## Na2BaCuV2O8 (space group C2/c)
r²SCAN+U results
mean Bader effective charge Q_B of Na: 0.89 e
mean Bader effective charge Q_B of Ba: 1.64 e
mean Bader effective charge Q_B of Cu: 1.29 e
mean Bader effective charge Q_B of V: 2.24 e
mean Bader effective charge Q_B of O: -1.15 e

## KNa3TiO4 (space group P-1)
r2SCAN meta-GGA results
formation energy from the elements: -2.30 eV per atom

## ordered BaHf0.125Ti0.875O3 (space group I4mm), CB electrons
HSE06 + spin-orbit coupling results
S (900 K, doping 1e+18 cm⁻³): -623 μV K⁻¹
S (900 K, doping 1e+19 cm⁻³): -424 μV K⁻¹
S (900 K, doping 1e+20 cm⁻³): -228 μV K⁻¹
S (900 K, doping 1e+21 cm⁻³): -77 μV K⁻¹

## ScPd7Ge2, thin (100)-oriented layer, ca. 8 Å thick, in the ordered crystal's own setting, outermost Pd sites occupied by Cu
r2SCAN meta-GGA results
remark: doubtful: the cells may differ in a second way, such as a distortion that only some of them made, so their differences needn't come from the stated change
electronic DOS in a window of about ±0.2 eV centered on the Fermi energy: 0.413 states/eV per atom

## beta-Si3N4 (space group P63/m)
DFT (PBEsol) results
lowest zone-center optical phonon frequency (negative if imaginary): 173.9 1/cm
mean clamped-ion dielectric constant: 4.317
n_∞ (orientational average): 2.078
n_e − n_o: 0.019
measured: electronic permittivity 4, refractive index 2.02 (β, single crystal, at 589 nm, in the basal plane, immersion)

## Rh2ZrSn (space group I4/mmm)
r2SCAN meta-GGA results
tin 5p occupation number per atom: 2.8
barycentre of the filled part of the Sn 5p band referenced to the Fermi energy: -4.13 eV

## Zn3WN4 (space group Pmn21)
HSEsol results
theoretical minimum direct energy gap: 4.13 eV
theoretical density: 7.56 g cm⁻³
E_hull (compound itself excluded from the hull): -130 meV atom⁻¹

## FeCo2Ni (space group P4/mmm)
vdW-DF-cx results
net spin moment: 1.59 μB/atom

## ordered K0.5Na0.25Li0.25NbO2 (space group P-3m1)
HSE06, on r²SCAN+rVV10's cells results
HSE06 band gap change under 1% in-plane tensile strain: -251 meV

## BaOsGa3 (space group Pm-3m)
r2SCAN meta-GGA results
formation energy from the elements: -0.47 eV per atom

## Ag2BeSiSe4 (space group I-4), Al on Si's site
r²SCAN with HSE06 band edges results
(−1/0) thermodynamic transition level above the valence band edge: 0.18 eV
(−1/0) thermodynamic transition level below the conduction band edge: 2.26 eV

## Hf6AuSn2 (space group P-62m)
r2SCAN meta-GGA results
tin 5p occupation number per atom: 3.0
barycentre of the filled part of the Sn 5p band referenced to the Fermi energy: -2.98 eV

## Rb2HgUCl6 (space group P21/m)
r²SCAN+rVV10 results
theoretical minimum direct energy gap: 1.11 eV
theoretical electronic band gap E_g with SOC included: 0.89 eV

## LaAuGa5 (space group P4/mmm)
r2SCAN meta-GGA results
density of states at the Fermi level: 0.38 per eV per atom

## NiBiSe (space group Pmn21)
SevenNet-0 (machine-learned potential) results
arithmetic mean of the Voigt and Reuss shear moduli: 15.49 GPa
E_Hill: 43.68 GPa
Poisson's ratio (Hill): 0.410
longitudinal acoustic velocity (polycrystalline average): 3.324 km/s
transverse sound velocity v_t of the polycrystalline aggregate: 1.298 km/s
θ_D from the mean sound velocity: 159.1 K

## AgBi2ScS5 (space group Cmc21)
r2SCAN meta-GGA results
silver 4d occupation number per atom: 9.8
barycentre of the filled part of the Ag 4d band referenced to the valence band edge E_v: -3.32 eV
bismuth 6s occupation number per atom: 1.9
barycentre of the filled part of the Bi 6s band referenced to the valence band edge E_v: -10.56 eV
bismuth 6p occupation number per atom: 2.2
scandium 3d occupation number per atom: 1.6

## MnAlO3 (space group P-1)
r²SCAN+U results
remark: without LO-TO splitting
top zone-centre optical mode: 760 1/cm

## TaV2C2 (space group R-3m)
r2SCAN meta-GGA results
formation energy from the elements: -0.59 eV per atom

## Ba2Au3ZnSb4 (space group P-4m2)
r²SCAN+rVV10 results
closest Au–Sb contact distance: 2.70 Å
closest Zn–Sb contact distance: 2.80 Å
closest Ba–Au contact distance: 3.61 Å

## Nb4MoMn5 (space group P4/mmm)
r2SCAN meta-GGA results
reflectivity at 450 nm: 60 %
reflectivity at 550 nm: 59 %
reflectivity at 633 nm: 59 %
reflectivity at 650 nm: 59 %

## Pt4Cu3 (space group R3), uniaxially strained by -1% along [1-100]
WC results
theoretical band gap: 0.00 eV

## AuTe2Cl (space group Cmcm), CB electrons
HSE06 + spin-orbit coupling results
S (900 K, doping 1e+18 cm⁻³): 2 μV K⁻¹
S (900 K, doping 1e+19 cm⁻³): -1 μV K⁻¹
S (900 K, doping 1e+20 cm⁻³): -27 μV K⁻¹
S (900 K, doping 1e+21 cm⁻³): -109 μV K⁻¹

## beta-TeI
r²SCAN+rVV10 results
constant-volume specific heat (Cv, 298 K): 0.193 kJ/(kg K)

## rhombohedral Al2O3(0001)/Ba3V2O8(0001) heterointerface
r²SCAN+rVV10 with HSE06 band edges results
valence band offset ΔE_v (positive if lower in Ba3V2O8): -0.200 eV
conduction band offset ΔE_c (positive if lower in Ba3V2O8): 2.65 eV

## TlGdP2S6 (space group P21)
r²SCAN+rVV10 results
magnetic polarization J: 0.35 T

## BaMgRu2O8 (space group P-3)
r2SCAN meta-GGA results
ratio of bulk modulus to shear modulus: 1.07
speed of sound (longitudinal): 3.51 km/s
transverse speed of sound: 2.26 km/s
mean sound speed: 2.48 km/s
Debye temperature θ_D: 296 K
minimum lattice thermal conductivity κ_min: 0.72 W m⁻¹ K⁻¹

## K2Pt(110)/ScNiBi(110) heterointerface
r²SCAN+rVV10 with HSE06 band edges results
valence band offset ΔE_v (positive if lower in ScNiBi): -1.79 eV
conduction band offset ΔE_c (positive if lower in ScNiBi): -0.17 eV

## Ba2Zn7In (space group P-4m2)
r2SCAN meta-GGA results
resistivity–mean free path product along the worst axis: 23.8 ×10⁻¹⁶ Ω m²

## CuAu-I ordered InGaAs2 (space group P-4m2), S on As's site next to a vacancy of In, an ordered alloy
r2SCAN meta-GGA results
remark: v_In can rearrange into a lower defect
binding energy for S_As (q = +1) + V_In (q = -1) ⇌ (S_As–V_In) (q = 0) (> 0 is attractive): 0.66 eV
binding energy for S_As (q = +1) + V_In (q = -2) ⇌ (S_As–V_In) (q = -1) (> 0 is attractive): 0.98 eV

## GdFe2Ge2 (space group I4/mmm)
r2SCAN meta-GGA results
remark: metallic, and in good metals electrons carry most of the heat
ratio of bulk modulus to shear modulus: 1.86
speed of sound (longitudinal): 4.86 km/s
transverse speed of sound: 2.72 km/s
mean sound speed: 3.03 km/s
Debye temperature θ_D: 351 K
minimum lattice thermal conductivity κ_min: 0.87 W m⁻¹ K⁻¹

## ordered Ba0.5Sr0.5ZnSn (space group P-3m1), (0001)-plane biaxial strain: -2.4%
SCAN results
electronic DOS in a window of about ±0.2 eV centered on the Fermi energy: 0.296 states/eV per atom

## Hg3AsS4Cl (space group P63mc)
HSE06 hybrid DFT results
theoretical minimum direct energy gap: 2.73 eV